Simulation summary

The neutral point defect V_N (site 3 of 4) in monoclinic HfZr2N2O3 [Cm, #8] (calculated in a cell of 32 atoms) was studied in mTASK, where its calculated largest gap near EF equals 1.868 eV and its calculated energy gap between occupied and unoccupied states equals 0.000 eV. Within HSE06 hybrid DFT, Sr3BiI3 [Pm-3m] is found to have a calculated smallest direct band-gap energy Eg,dir of 1.85 eV, a bandgap calculated with spin–orbit coupling (SOC) of 1.34 eV and a calculated SOC-corrected minimum direct gap of 1.34 eV. tetragonal WPd12In3 [P4/mmm, #123] was studied in r2SCAN meta-GGA, where its shear elastic modulus equals 66.2 GPa, its Young's modulus equals 176 GPa, its Poisson's ratio ν equals 0.33, its theoretical density equals 11.9 g/cm3, its bulk modulus equals 173 GPa and its universal anisotropic index equals 0.51. monoclinic Ge2H8N2 [P21/c, #14] (at 2 GPa) was studied in DD-r2SCANH, where its calculated band gap equals 5.42 eV. The point defect Cr_Sn in monoclinic Mg2Sn2As3P [C2, #5] was studied in r2SCAN+rVV10 with HSE06 band edges, where its (0/+1) level relative to the valence band maximum equals 0.04 eV, its (0/+1) level's depth below the conduction band minimum equals 1.45 eV, its (-1/0) level relative to the valence band maximum equals 1.04 eV and its (-1/0) level's depth below the conduction band minimum equals 0.44 eV. monoclinic TlNpS2F [P21/m, #11] was studied in r2SCAN+rVV10, where its n(Tl 6s) per atom summed over filled states equals 1.9, its occupied Tl 6s band center relative to the valence band maximum equals -3.66 eV, its n(Tl 6p) per atom summed over filled states equals 0.7, its occupied Tl 6p band center relative to the valence band maximum equals -3.56 eV, its n(Np 6d) per atom summed over filled states equals 1.9 and its occupied Np 6d band center relative to the valence band maximum equals -3.53 eV. Within HSE06 with spin-orbit coupling, orthorhombic PbSnSe3 [Pnma, #62] is found to have a calculated band gap of 1.01 eV. Within r2SCAN0, chalcopyrite silver aluminum selenide (structure relaxed at the r²SCAN level) is found to have a calculated smallest direct band-gap energy Eg,dir of 3.30 eV. In experiments on it, the band gap is 2.7 eV (powder, diffuse reflectance). Within r2SCAN meta-GGA, tetragonal TiVAl2 [P4/mmm, #123] is found to have an ε″ (interband, 3 eV) of 13 and an ε″ (interband, 5 eV) of 8.4. Within r2SCAN+rVV10, monoclinic AgGaGe2Se6 [Cc, #9] is found to have a theoretical density of 5.02 g/cm3, a formation energy ΔEcp relative to the most competing phases of 18 meV/atom and an atomisation energy per atom of 3.43 eV atom⁻¹. Experiment gives AgGaGe2Se6 (orthorhombic, Fdd2) a density of 4.959 g/cm³ (calculated from X-ray cell). Within r2SCAN+rVV10, monoclinic CsTl2AtF2 [P21/m, #11] is found to have a n(Cs 5p) per atom summed over filled states of 5.9, an occupied Cs 5p band center relative to the valence band maximum of -7.20 eV, a n(Tl 6s) per atom summed over filled states of 1.8, an occupied Tl 6s band center relative to the valence band maximum of -3.57 eV, a n(Tl 6p) per atom summed over filled states of 0.7 and an occupied Tl 6p band center relative to the valence band maximum of -2.52 eV. LaRuGeO [P4/nmm] was studied in r2SCAN+rVV10, where its Vzz at the O nucleus equals 0.10 ×10²¹ V/m², its O quadrupolar asymmetry parameter ηQ equals 0.00, its O quadrupolar coupling constant CQ (absolute value) equals 0.062 MHz and its highest nuclear quadrupole resonance frequency of oxygen equals 0.019 MHz. Within SevenNet-0 (machine-learned potential), cubic CrFe2Al [F-43m, #216] is found to have a minimum optical phonon frequency ω_min at the Γ point (imaginary modes negative) of 84.72 cm⁻¹. Within r2SCAN+rVV10, cubic Gd3SiI3 [I4132, #214] is found to have a N(EF) of 0.35 per eV per atom. CaAg2Zn2 [I4/mmm] was studied in DFT-LDA, where its average DOS within approximately ±0.2 eV of the Fermi level equals 0.438 states/eV per atom. Within r2SCAN+rVV10, C20H16Cl4 [P-1] is found to have a heat of formation of -0.06 eV atom⁻¹. Within r2SCAN+rVV10 with HSE06 band edges, the point defect S_Se in orthorhombic Ag2SnSeS2 [Cmc21, #36] (Δμ at the growth limit of lowest defect ΔHf) is found to have an E_form at the VBM (q = 0) of 0.06 eV, an E_form at the VBM (q = -1) of 1.74 eV and an E_form at the VBM (q = -2) of 3.01 eV. The 119Sn Mössbauer parameters of hexagonal Sc3NiRh2Sn3 [P-62m, #189] was studied in r2SCAN meta-GGA, where its Sn isomer shift relative to CaSnO3 or SnO2 equals 1.66 mm/s, its Sn Mössbauer ΔEQ equals -1.20 mm/s, its Vzz at the Sn nucleus equals 13.1 ×10²¹ V/m² and its Sn quadrupolar asymmetry parameter ηQ equals 0.85. Within r2SCAN+U+rVV10 shifted to the HSE06 gap, beta-K2SO4-type rubidium tetrachlorocobaltate is found to have a refractive index for 589 nm light polarised parallel to the a-axis of 1.67, a real part of the refractive index for E ∥ b at 589 nm of 1.65 and an index of refraction for c-polarized light (589 nm) of 1.65. Within HSE06 hybrid DFT, a monoclinic Y2AlCrO6(11-3) slab [P21/c, #14] (terminated by O over 3 O, from the bulk band edges) is found to have a surface electron affinity χ of 1.74 eV. Within r2SCAN+U+rVV10, monoclinic MgMnCl6 [C2, #5] is found to have an intralayer hole effective mass of 3.8 m_e, a density of states effective mass of holes of 2.4 m_e, a hole effective density of states (Nv) at room temperature of 9.2e+19 per cm³, an energy offset ΔE to the next same-spin valence band of 0.06 eV and an absolute energy difference between the majority- and minority-spin VBMs of 0.05 eV. The point defect F_i in monoclinic Ag2PO3F (silver monofluorophosphate) [C2/c, #15] (Δμ at the growth limit of lowest defect ΔHf) was studied in r2SCAN with HSE06 band edges (remark: further charges may be stable), where its E_form at the VBM (q = 0) equals 1.32 eV and its E_form at the VBM (q = -1) equals 2.79 eV. a monoclinic CoGeS(100) slab [P21/c, #14] (terminated by Ge over Co, from the bulk band edges) was studied in HSE06 hybrid DFT, where its surface electron affinity χ equals 3.74 eV. Within MS0, the point defect As_O in cubic AcOH [F-43m, #216] (1 out of 8) is found to have a total spin magnetic moment of the cell of 1 μB and a largest local magnetic moment (spin contribution) of 0.319 μB.